Computed values

Within HSE06 hybrid DFT, substitutional Ta on the Ti site in tetragonal SnZnTi2 in I4/mmm, #139 (1 in 18) is found to have a density of states within about 0.4 eV of the Fermi level of 0.478 states/eV per atom.

L21 AlFeCo2 was studied in LDA+SOC, where its density of states within about 0.4 eV of the Fermi level equals 0.679 states/eV per atom, its largest spin moment on one atom equals 2.619 μB and its largest orbital moment on one atom, in size equals 0.054 μB. As measured, CoFe0.5Al0.5 (Pm-3m) has an ordered moment of 2.68 μB (film, 10 nm, for Fe, 300 K, XMCD sum rules).